Computed values

SrZr2N3 [Immm]
functional: DFT-r2SCAN
remark: metallic, and in good metals electrons carry most of the heat
B/G ratio: 1.97
longitudinal speed of sound: 6.68 km/s
S-wave velocity VS: 3.67 km/s
mean sound speed: 4.09 km/s
θ_Debye: 493 K
minimal lattice thermal conductivity (k_min): 1.3 W/(m K)

Pt11Al5 [P2/m]
functional: DFT-r2SCAN
remark: metallic, and in good metals electrons carry most of the heat
B/G ratio: 2.46
longitudinal speed of sound: 4.71 km/s
S-wave velocity VS: 2.42 km/s
mean sound speed: 2.71 km/s
θ_Debye: 330 K
minimal lattice thermal conductivity (k_min): 0.89 W/(m K)

Co2CuGa3 [P4/mmm]
functional: DFT-r2SCAN
remark: metallic, and in good metals electrons carry most of the heat
B/G ratio: 2.41
longitudinal speed of sound: 5.30 km/s
S-wave velocity VS: 2.74 km/s
mean sound speed: 3.06 km/s
θ_Debye: 397 K
minimal lattice thermal conductivity (k_min): 1.1 W/(m K)

Y3InS6 [Pnnm]
functional: DFT-r2SCAN
B/G ratio: 2.08
longitudinal speed of sound: 5.60 km/s
S-wave velocity VS: 3.03 km/s
mean sound speed: 3.39 km/s
θ_Debye: 363 K
minimal lattice thermal conductivity (k_min): 0.84 W/(m K)

La3ZrSb5 [P6_3/mcm]
functional: r²SCAN+rVV10
remark: metallic, and in good metals electrons carry most of the heat
B/G ratio: 1.79
longitudinal speed of sound: 4.00 km/s
S-wave velocity VS: 2.27 km/s
mean sound speed: 2.52 km/s
θ_Debye: 246 K
minimal lattice thermal conductivity (k_min): 0.51 W/(m K)
measured: Debye temperature = 233 K (calorimetric, relaxation calorimetry)

ordered Mg1.5Zn0.5Ga [Cmmm]
functional: DFT-r2SCAN
remark: metallic, and in good metals electrons carry most of the heat
B/G ratio: 2.03
longitudinal speed of sound: 4.67 km/s
S-wave velocity VS: 2.55 km/s
mean sound speed: 2.84 km/s
θ_Debye: 322 K
minimal lattice thermal conductivity (k_min): 0.79 W/(m K)

Tl6TeO12 [R-3]
functional: DFT-r2SCAN
B/G ratio: 3.17
longitudinal speed of sound: 4.43 km/s
S-wave velocity VS: 2.09 km/s
mean sound speed: 2.35 km/s
θ_Debye: 293 K
minimal lattice thermal conductivity (k_min): 0.84 W/(m K)

V2B [I4/mcm]
functional: DFT-r2SCAN
remark: metallic, and in good metals electrons carry most of the heat
B/G ratio: 1.23
longitudinal speed of sound: 9.42 km/s
S-wave velocity VS: 5.89 km/s
mean sound speed: 6.49 km/s
θ_Debye: 885 K
minimal lattice thermal conductivity (k_min): 2.5 W/(m K)

Tb2Rh3Si5 [C2/c]
functional: DFT-r2SCAN
remark: metallic, and in good metals electrons carry most of the heat
B/G ratio: 2.13
longitudinal speed of sound: 5.74 km/s
S-wave velocity VS: 3.08 km/s
mean sound speed: 3.44 km/s
θ_Debye: 404 K
minimal lattice thermal conductivity (k_min): 1.0 W/(m K)

Sc8C3ON3 [R-3m]
functional: DFT-r2SCAN
remark: metallic, and in good metals electrons carry most of the heat
B/G ratio: 1.49
longitudinal speed of sound: 9.07 km/s
S-wave velocity VS: 5.39 km/s
mean sound speed: 5.97 km/s
θ_Debye: 762 K
minimal lattice thermal conductivity (k_min): 2.0 W/(m K)

Mg2Ag2Sn [P4/mbm]
functional: DFT-r2SCAN
remark: metallic, and in good metals electrons carry most of the heat
B/G ratio: 4.09
longitudinal speed of sound: 3.64 km/s
S-wave velocity VS: 1.56 km/s
mean sound speed: 1.77 km/s
θ_Debye: 194 K
minimal lattice thermal conductivity (k_min): 0.51 W/(m K)

Ca2LaNi6Zn9 [P6/mmm]
functional: DFT-r2SCAN
remark: metallic, and in good metals electrons carry most of the heat
B/G ratio: 2.43
longitudinal speed of sound: 4.69 km/s
S-wave velocity VS: 2.42 km/s
mean sound speed: 2.71 km/s
θ_Debye: 323 K
minimal lattice thermal conductivity (k_min): 0.85 W/(m K)

SrRh2Ge [Cmcm]
functional: DFT-r2SCAN
remark: metallic, and in good metals electrons carry most of the heat
B/G ratio: 2.50
longitudinal speed of sound: 4.74 km/s
S-wave velocity VS: 2.42 km/s
mean sound speed: 2.71 km/s
θ_Debye: 298 K
minimal lattice thermal conductivity (k_min): 0.73 W/(m K)

Y2ScHf3N6 [C2/m]
functional: DFT-r2SCAN
remark: metallic, and in good metals electrons carry most of the heat
B/G ratio: 1.35
longitudinal speed of sound: 6.95 km/s
S-wave velocity VS: 4.24 km/s
mean sound speed: 4.69 km/s
θ_Debye: 602 K
minimal lattice thermal conductivity (k_min): 1.6 W/(m K)